First-principles data

* orthorhombic Li$_{2}$UO$_{4}$ (Pnma): r²SCAN 50 K vibrational entropy 9.1 J/(mol K), 100 K vibrational entropy 33.6 J/(mol K), 200 K vibrational entropy 90.3 J/(mol K), 298 K vibrational entropy 139.3 J/(mol K), 600 K vibrational entropy 245.7 J/(mol K), 1000 K vibrational entropy 331.1 J/(mol K)
* monoclinic Cd$_{2}$Ge$_{2}$As$_{3}$P (C2): r2SCAN+rVV10 50 K vibrational entropy 42.4 J/(mol K), 100 K vibrational entropy 105.6 J/(mol K), 200 K vibrational entropy 208.8 J/(mol K), 298 K vibrational entropy 280.0 J/(mol K), 600 K vibrational entropy 414.4 J/(mol K), 1000 K vibrational entropy 515.2 J/(mol K)
* rhombohedral SrCo(SeO$_{4}$)$_{2}$ (R$\bar{3}$): r2SCAN+U 50 K vibrational entropy 25 J/(mol K), 100 K vibrational entropy 80 J/(mol K), 200 K vibrational entropy 181 J/(mol K), 298 K vibrational entropy 263 J/(mol K), 600 K vibrational entropy 437 J/(mol K), 1000 K vibrational entropy 581 J/(mol K)
* tetragonal WOF$_{4}$ (I4): r2SCAN+rVV10 50 K vibrational entropy 18.0 J/(mol K), 100 K vibrational entropy 48.6 J/(mol K), 200 K vibrational entropy 102.6 J/(mol K), 298 K vibrational entropy 144.6 J/(mol K), 600 K vibrational entropy 233.4 J/(mol K), 1000 K vibrational entropy 306.0 J/(mol K); vs lab value: WOF4 (C2/m): standard entropy = 42 cal/(mol K) (298 K)
* tetragonal ScNi$_{4}$As$_{2}$ (P4$_{2}$/mnm): r²SCAN 50 K vibrational entropy 14.0 J/(mol K), 100 K vibrational entropy 60.9 J/(mol K), 200 K vibrational entropy 149.1 J/(mol K), 298 K vibrational entropy 211.4 J/(mol K), 600 K vibrational entropy 328.3 J/(mol K), 1000 K vibrational entropy 416.5 J/(mol K)
* tetragonal AgCu$_{2}$PS$_{4}$ (I$\bar{4}$2m): r²SCAN 50 K vibrational entropy 37.6 J/(mol K), 100 K vibrational entropy 93.6 J/(mol K), 200 K vibrational entropy 186.4 J/(mol K), 298 K vibrational entropy 253.6 J/(mol K), 600 K vibrational entropy 384.8 J/(mol K), 1000 K vibrational entropy 484.0 J/(mol K)
* pseudowollastonite-type SrGeO$_{3}$ (C2/c): r²SCAN 50 K vibrational entropy 9.0 J/(mol K), 100 K vibrational entropy 33.0 J/(mol K), 200 K vibrational entropy 78.5 J/(mol K), 298 K vibrational entropy 113.5 J/(mol K), 600 K vibrational entropy 188.5 J/(mol K), 1000 K vibrational entropy 249.0 J/(mol K)
* orthorhombic Ni$_{3}$(BO$_{3}$)$_{2}$ (Pnnm): r2SCAN+U 50 K vibrational entropy 4 J/(mol K), 100 K vibrational entropy 29 J/(mol K), 200 K vibrational entropy 96 J/(mol K), 298 K vibrational entropy 158 J/(mol K), 600 K vibrational entropy 305 J/(mol K), 1000 K vibrational entropy 431 J/(mol K)
* Na2CrF4 (P21/c): r2SCAN+U 50 K vibrational entropy 11.9 J/(mol K), 100 K vibrational entropy 49.0 J/(mol K), 200 K vibrational entropy 125.3 J/(mol K), 298 K vibrational entropy 183.4 J/(mol K), 600 K vibrational entropy 297.5 J/(mol K), 1000 K vibrational entropy 384.3 J/(mol K)
* C12H24Cl2CuMn2N4O8 (P-1): r2SCAN+rVV10 50 K vibrational entropy 90 J/(mol K), 100 K vibrational entropy 223 J/(mol K), 200 K vibrational entropy 456 J/(mol K), 298 K vibrational entropy 641 J/(mol K), 600 K vibrational entropy 1118 J/(mol K), 1000 K vibrational entropy 1590 J/(mol K)
* AgBiW2O8 (I-4): r²SCAN 50 K vibrational entropy 44 J/(mol K), 100 K vibrational entropy 115 J/(mol K), 200 K vibrational entropy 229 J/(mol K), 298 K vibrational entropy 314 J/(mol K), 600 K vibrational entropy 494 J/(mol K), 1000 K vibrational entropy 640 J/(mol K)
* Cu4ZnFeGe2S8 (Amm2): r²SCAN 50 K vibrational entropy 50 J/(mol K), 100 K vibrational entropy 152 J/(mol K), 200 K vibrational entropy 338 J/(mol K), 298 K vibrational entropy 474 J/(mol K), 600 K vibrational entropy 738 J/(mol K), 1000 K vibrational entropy 938 J/(mol K)
* hexagonal LiBC (P6$_{3}$/mmc): r²SCAN 50 K vibrational entropy 0.3 J/(mol K), 100 K vibrational entropy 1.8 J/(mol K), 200 K vibrational entropy 12.3 J/(mol K), 298 K vibrational entropy 24.9 J/(mol K), 600 K vibrational entropy 60.3 J/(mol K), 1000 K vibrational entropy 93.6 J/(mol K)
* Ir3Ge7-type Mo$_{3}$Sb$_{7}$: r²SCAN 50 K vibrational entropy 44 J/(mol K), 100 K vibrational entropy 139 J/(mol K), 200 K vibrational entropy 282 J/(mol K), 298 K vibrational entropy 375 J/(mol K), 600 K vibrational entropy 546 J/(mol K), 1000 K vibrational entropy 672 J/(mol K)
* Tl2Ni3Se4 (Fmmm): r²SCAN 50 K vibrational entropy 95.4 J/(mol K), 100 K vibrational entropy 186.3 J/(mol K), 200 K vibrational entropy 313.2 J/(mol K), 298 K vibrational entropy 396.9 J/(mol K), 600 K vibrational entropy 549.0 J/(mol K), 1000 K vibrational entropy 663.3 J/(mol K)
* cubic Ni$_{3}$MnS$_{4}$ (P$\bar{4}$3m): r²SCAN 50 K vibrational entropy 17.6 J/(mol K), 100 K vibrational entropy 58.4 J/(mol K), 200 K vibrational entropy 142.4 J/(mol K), 298 K vibrational entropy 208.0 J/(mol K), 600 K vibrational entropy 337.6 J/(mol K), 1000 K vibrational entropy 437.6 J/(mol K)
* monoclinic Ag$_{6}$V$_{2}$O$_{5}$(AsO$_{4}$)$_{2}$ (C2/c): r²SCAN 50 K vibrational entropy 108 J/(mol K), 100 K vibrational entropy 248 J/(mol K), 200 K vibrational entropy 472 J/(mol K), 298 K vibrational entropy 639 J/(mol K), 600 K vibrational entropy 987 J/(mol K), 1000 K vibrational entropy 1265 J/(mol K)
* orthorhombic TaCrP (Pnma): r²SCAN 50 K vibrational entropy 4.2 J/(mol K), 100 K vibrational entropy 18.9 J/(mol K), 200 K vibrational entropy 49.8 J/(mol K), 298 K vibrational entropy 73.8 J/(mol K), 600 K vibrational entropy 122.4 J/(mol K), 1000 K vibrational entropy 159.6 J/(mol K)
* hexagonal BaCa$_{2}$Y$_{6}$O$_{12}$ (P$\bar{6}$): r²SCAN 50 K vibrational entropy 29 J/(mol K), 100 K vibrational entropy 118 J/(mol K), 200 K vibrational entropy 313 J/(mol K), 298 K vibrational entropy 472 J/(mol K), 600 K vibrational entropy 802 J/(mol K), 1000 K vibrational entropy 1063 J/(mol K)
* KBH4 (P42/nmc): r²SCAN 50 K vibrational entropy 7.8 J/(mol K), 100 K vibrational entropy 26.4 J/(mol K), 200 K vibrational entropy 60.6 J/(mol K), 298 K vibrational entropy 87.0 J/(mol K), 600 K vibrational entropy 145.8 J/(mol K), 1000 K vibrational entropy 201.6 J/(mol K); vs lab value: KBH4 (Fm-3m): standard entropy = 106.6 J/(mol K) (298.15 K, quoted from the HSC 5.1 thermochemical database)
* monoclinic KEuPdO$_{3}$ (C2/m): r²SCAN 50 K vibrational entropy 13.2 J/(mol K), 100 K vibrational entropy 46.8 J/(mol K), 200 K vibrational entropy 111.0 J/(mol K), 298 K vibrational entropy 159.0 J/(mol K), 600 K vibrational entropy 255.0 J/(mol K), 1000 K vibrational entropy 329.4 J/(mol K)
* RbBe2(BO3)F2 (R-3c): r²SCAN 50 K vibrational entropy 18.9 J/(mol K), 100 K vibrational entropy 51.3 J/(mol K), 200 K vibrational entropy 108.9 J/(mol K), 298 K vibrational entropy 158.4 J/(mol K), 600 K vibrational entropy 274.5 J/(mol K), 1000 K vibrational entropy 377.1 J/(mol K)
* cubic Ca$_{3}$Ga$_{2}$Ge$_{3}$O$_{12}$ (Ia$\bar{3}$d): r²SCAN 50 K vibrational entropy 12 J/(mol K), 100 K vibrational entropy 64 J/(mol K), 200 K vibrational entropy 210 J/(mol K), 298 K vibrational entropy 342 J/(mol K), 600 K vibrational entropy 636 J/(mol K), 1000 K vibrational entropy 878 J/(mol K)
* hexagonal Hf$_{3}$Cu$_{4}$Si$_{2}$ (P$\bar{6}$2m): r²SCAN 50 K vibrational entropy 23.4 J/(mol K), 100 K vibrational entropy 87.3 J/(mol K), 200 K vibrational entropy 198.9 J/(mol K), 298 K vibrational entropy 278.1 J/(mol K), 600 K vibrational entropy 427.5 J/(mol K), 1000 K vibrational entropy 540.9 J/(mol K)
* CdI2-type MgI$_{2}$ (P$\bar{3}$m1): r2SCAN+rVV10 50 K vibrational entropy 24.6 J/(mol K), 100 K vibrational entropy 57.6 J/(mol K), 200 K vibrational entropy 102.3 J/(mol K), 298 K vibrational entropy 130.8 J/(mol K), 600 K vibrational entropy 182.1 J/(mol K), 1000 K vibrational entropy 220.2 J/(mol K); vs lab value: standard entropy = 129.7 J/(mol K) (hexagonal, 298 K)
* monoclinic KCo(HCO$_{2}$)$_{3}$ (C2/c): r2SCAN+U 50 K vibrational entropy 22 J/(mol K), 100 K vibrational entropy 78 J/(mol K), 200 K vibrational entropy 181 J/(mol K), 298 K vibrational entropy 255 J/(mol K), 600 K vibrational entropy 414 J/(mol K), 1000 K vibrational entropy 559 J/(mol K)
* orthorhombic Sr$_{4}$FeRuO$_{8}$ (Cmmm): r2SCAN+U 50 K vibrational entropy 22 J/(mol K), 100 K vibrational entropy 90 J/(mol K), 200 K vibrational entropy 225 J/(mol K), 298 K vibrational entropy 333 J/(mol K), 600 K vibrational entropy 552 J/(mol K), 1000 K vibrational entropy 725 J/(mol K)
* M-fergusonite TmNbO$_{4}$: r²SCAN 50 K vibrational entropy 7.2 J/(mol K), 100 K vibrational entropy 29.4 J/(mol K), 200 K vibrational entropy 76.8 J/(mol K), 298 K vibrational entropy 117.6 J/(mol K), 600 K vibrational entropy 206.4 J/(mol K), 1000 K vibrational entropy 279.0 J/(mol K)
* orthorhombic Bi(SeO$_{3}$)Cl (P2$_{1}$2$_{1}$2$_{1}$): r²SCAN 50 K vibrational entropy 24.6 J/(mol K), 100 K vibrational entropy 63.6 J/(mol K), 200 K vibrational entropy 126.0 J/(mol K), 298 K vibrational entropy 171.6 J/(mol K), 600 K vibrational entropy 264.6 J/(mol K), 1000 K vibrational entropy 338.4 J/(mol K)
* TmP5 (P21/m): r²SCAN 50 K vibrational entropy 12.0 J/(mol K), 100 K vibrational entropy 42.0 J/(mol K), 200 K vibrational entropy 100.8 J/(mol K), 298 K vibrational entropy 148.2 J/(mol K), 600 K vibrational entropy 243.6 J/(mol K), 1000 K vibrational entropy 317.4 J/(mol K)
* LiCaVF6 (P312): r2SCAN+U 50 K vibrational entropy 11.7 J/(mol K), 100 K vibrational entropy 49.5 J/(mol K), 200 K vibrational entropy 134.1 J/(mol K), 298 K vibrational entropy 203.4 J/(mol K), 600 K vibrational entropy 345.6 J/(mol K), 1000 K vibrational entropy 456.3 J/(mol K)
* rhombohedral LiNbF$_{6}$ (R$\bar{3}$): r²SCAN 50 K vibrational entropy 20.0 J/(mol K), 100 K vibrational entropy 61.6 J/(mol K), 200 K vibrational entropy 138.4 J/(mol K), 298 K vibrational entropy 198.4 J/(mol K), 600 K vibrational entropy 322.4 J/(mol K), 1000 K vibrational entropy 420.8 J/(mol K)